Computed values

Task: estimate the r²SCAN result for CrTi23O48 (Cm).
Answer: heat of formation -3.27 eV atom⁻¹

Q: What does r²SCAN+D4 give for Ba3V4O13 (C2/c)?
A: The unit cell dimension a is 15.947 angstrom, the unit cell dimension b is 8.848 angstrom, the unit-cell edge length c is 10.194 angstrom and the β is 112.05 deg.
Experiment gives it a = 16.107, b = 8.949, c = 10.171 Å (powder XRD, on the paper's own axes).

Q: What does HSE06 give for Ge on La's site next to N on O's site in hexagonal La2O3 (P-3m1) (remark: the host may rearrange around N_O(+2))?
A: The Eb (Ge_La[+] + N_O[2+] -> (Ge_La-N_O)[3+], energy released on pairing) is 0.82 eV.

Q: What does r²SCAN give for ZrRuAl₃ (Pm3̄m)?
A: The lightness (L*) is 75, the colour parameter a* is 5, the b* coordinate in CIELAB colour space is -1 and the C* is 5.

Task: estimate the r²SCAN result for Zr₆RhZn₅ (Immm).
Answer: average imaginary part of the interband relative permittivity (800–2500 nm) 41

Task: estimate the r²SCAN result for Cs₃OsF₇ (P4/mbm).
Answer: energy above the hull (EAH) 0.0 meV/atom, cohesive energy Ec 4.08 eV atom⁻¹, theoretical density 5.28 g/cm³ and DFT+SOC formation energy -2.602 eV atom⁻¹

Q: What does r²SCAN give for SrSb₃ (C2/m)?
A: The DOS within ~0.4 eV of EF is 0.151 states/eV per atom.

Q: What does r²SCAN+rVV10 with HSE06 band edges give for Pm-3m Ba3SnO(100) on Fm-3m CaO(100) (remark: this method failed a lab check: a barrier's change between two metals on one substrate)?
A: The n-type Schottky barrier height is 2.46 eV and the p-type Schottky barrier height is 2.85 eV.

Task: estimate the r²SCAN result for Sc₃GeO (Pm3̄m).
Answer: volume 16.1 Å3/atom

Task: estimate the r²SCAN result for HoIrSi (Pnma).
Answer: 5d-projected local density of states at the Fermi level per eV per holmium atom 0.37, 5d-projected local density of states at the Fermi level per eV per iridium atom 0.29 and 3p-projected local density of states at the Fermi level per eV per silicon atom 0.21

Q: What does HSE06 give for Zr on Bi's site in Bi2O3 (P21/c) (site 4e at 0.07 0.13 0.16) (remark: further charges may be stable)?
A: The E(-/+) - E_VBM is 2.93 eV and the E_CBM - E(-/+) is 0.40 eV.

Q: What does r²SCAN give for BaV₂SiO₈ (P3̄)?
A: The Pugh's ratio B/G is 0.99, the longitudinal wave velocity is 4.96 km/s, the S-wave velocity VS is 3.26 km/s, the average acoustic velocity is 3.57 km/s, the TD is 443 K and the theoretical minimum κL is 1.1 W m-1 K-1.